We ran r2SCAN on InCu2Pd5 (space group I4/mmm) and found that its indium 5p occupation number per atom is 2.1 and its occupied In 5p band center relative to the Fermi level is -3.87 eV.
When ZnAgHf2 (space group P4mm) is calculated with r2SCAN, the calculated electronic band gap is 0.00 eV.
We ran SevenNet-0 (machine-learned potential) on Pb3TeO4I2 (space group Amm2) and found that its volume per atom is 23.6 Å3/atom.
When InSr2Se4 (space group P-1) is calculated with HSE06, the calculated electronic band gap is 1.79 eV.
We ran r2SCAN on orthorhombic VBaS3 (space group Cmc21) and found that its conduction-band effective mass is 4.10 m_0.
As measured, VO2 (II) has a formation enthalpy of -721 kJ/mol, or -2.49 eV/atom (298 K). We ran r2SCAN on VO2 (space group Cmcm) and found that its E_form is -2.62 eV per atom.
When Ag4Au (space group Immm) is calculated with EAM (force field), the Voigt–Reuss–Hill shear modulus is 32.56 GPa, the VRH Young's modulus is 88.83 GPa, the Poisson's ratio (Hill) is 0.364, the v_L (polycrystal) is 3.515 km/s, the polycrystalline transverse sound velocity is 1.625 km/s and the elastic-constant Debye temperature T_D is 212.2 K.
When V2W4Mo3 (space group P-3m1) is calculated with r2SCAN, the calculated electronic band gap is 0.00 eV.
We ran r2SCAN on MnNb2 (space group I4/mmm) and found that its DOS at E_F is 0.47 per eV per atom.
When B2 NiMn (space group Pm-3m) is calculated with r2SCAN, the lattice mismatch strain on Si(111) (best symmetry-preserving match) is 6.8 %, the minimum matching area on Si(111) within 2% lattice mismatch is 193 Å², the misfit strain for the best simple symmetry-preserving match to Si(111) is 6.8 % and the epitaxial strain on Si(111) (best simple match) is 6.8 %.
When a Pd5B2 contact to silicon(001) is calculated with r2SCAN, the interface energy E_int is 0.11 J m⁻².
When Y3Ir2CuAl3 (space group P-62m) is calculated with r2SCAN, the shear modulus is 47.3 GPa, the modulus of elasticity is 125 GPa, the ν is 0.32, the calculated density is 7.79 g/cm3, the bulk modulus of elasticity is 115 GPa and the universal anisotropic index is 0.41.
When Cu2HgSnSe2S2 (space group Fmm2) is calculated with HSE06, the calculated E_g (direct) is 0.54 eV, the calculated band-gap energy (incl. SOC) is 0.50 eV and the calculated minimum direct band gap with spin-orbit coupling is 0.50 eV.
When W2CoNi2Si4 (space group Imm2) is calculated with r2SCAN, the elastic-constant Debye temperature T_D is 414.1 K.
When the point defect H_{i} in Al5C3N (space group P63/mmc) (growth conditions giving the lowest defect formation energy) is calculated with r2SCAN with HSE06 band edges, the formation energy E_f of the defect with charge +1 for a Fermi level at the top of the valence band is -0.07 eV and the formation energy E_f of the defect with charge -1 for a Fermi level at the top of the valence band is 3.34 eV.
We ran r2SCAN on CoSr2AsN (space group P4/mmm) and found that its shortest Co–N bond length is 1.78 Å, its shortest Sr–N bond length is 2.74 Å and its shortest Sr–As bond length is 3.27 Å.
Experimentally, bulk Bi2Se2Te (alloy, R-3m) has a band gap of 0.25 eV (ARPES at 10-80 K). We ran HSE12s on a (100)-oriented Bi2Se2Te surface (space group Immm) (12.7 Å thick film) and found that its calculated electronic band gap is 1.38 eV.
When GST(0001) on a calcium fluoride (111) substrate is calculated with r2SCAN+rVV10, the interfacial work of separation is 0.21 J m⁻², the shortest film–substrate distance is 3.19 Å and the interface dipole Δ is 0.22 eV.
When Sn2RhCoTi2Li2 (space group P-4m2) is calculated with r2SCAN shifted to the HSE06 gap, the static refractive index n(0) is 4.34, the electronic part of the relative permittivity (ε_el) is 18.8, the optical constant n at 589 nm is 6.84, the optical birefringence (λ → ∞) is 0.027, the birefringence (λ = 589 nm) is 1.024 and the direct absorption onset at α = 1 μm⁻¹ is 1.72 eV.
When Cu4AgAl5 (space group P4/mmm) is calculated with PBEsol, the volume per atom is 13.7 Å3/atom.
We ran r2SCAN on Sn2Al2Y3 (space group Immm) and found that its ħω_p (intraband, unscreened) is 3.14 eV, its smallest principal Drude plasma energy ħω_p is 2.70 eV, its lowest-energy plasmon is 13.67 eV, its opaque-surface solar absorptance α_sol is 52 %, its luminous transmittance T_lum for a 10 nm thin film is 23 % and its width of the photon-energy range with hyperbolic dispersion is 0.00 eV.
When MnNp2I8 (space group C2/m) is calculated with r2SCAN+U+rVV10, the calculated density is 6.13 g/cm3.
We ran r2SCAN on CoLaP (space group I41md) and found that its calculated electronic band gap is 0.00 eV.
When Bi10Se3 (space group R-3m) is calculated with rev-vdW-DF2, the calculated density is 9.00 g/cm3 and the D(E_F) is 0.11 per eV per atom.
When LuYSi2 (space group Pm) is calculated with r2SCAN, the polycrystalline transverse sound velocity is 3.357 km/s and the elastic-constant Debye temperature T_D is 401.4 K.
In experiments on MnNaSi2O6 (C2/c), the density is 3.51 g/cm³ (clinopyroxene). We ran HSE06 on MnNaSi2O6 (space group C2/c) and found that its calculated E_g (direct) is 3.03 eV, its calculated density is 3.59 g/cm3 and its energy relative to competing phases is -5 meV per atom.
We ran r2SCAN on Ba2SrAu6 (space group P6/mmm) and found that its density of states at the Fermi energy including spin-orbit interaction is 0.32 per eV per atom.
When YMnRuP2 (space group I-4m2) is calculated with r2SCAN, the B_0 is 140 GPa.
When Ti on Al's site next to Y on Al's site in wurtzite AlN (space group P63mc) is calculated with r2SCAN, the (+/0) level relative to the valence band maximum is 3.19 eV and the (0/-) level relative to the valence band maximum is 4.30 eV.
When HgCa4O5 (space group I4/m) is calculated with MACE-MPA-0 (machine-learned potential), the min. optical phonon freq. at Γ (imag. as negative) is 96.56 cm^-1.
We ran r2SCAN on CrY3Na4S8 (space group R-3m) and found that its E_hull is 49 meV per atom, its cohesive energy (E_coh) is 4.61 eV per atom and its calculated density is 3.22 g/cm3.
In the lab, Cu on Si shows a Schottky barrier for electrons of 0.58 eV (300 K) and a Schottky barrier for holes of 0.46 eV (300 K). When a copper contact to silicon(001) is calculated with r2SCAN with HSE06 band edges, the n-type SBH is 0.502 eV and the p-type SBH is 0.617 eV.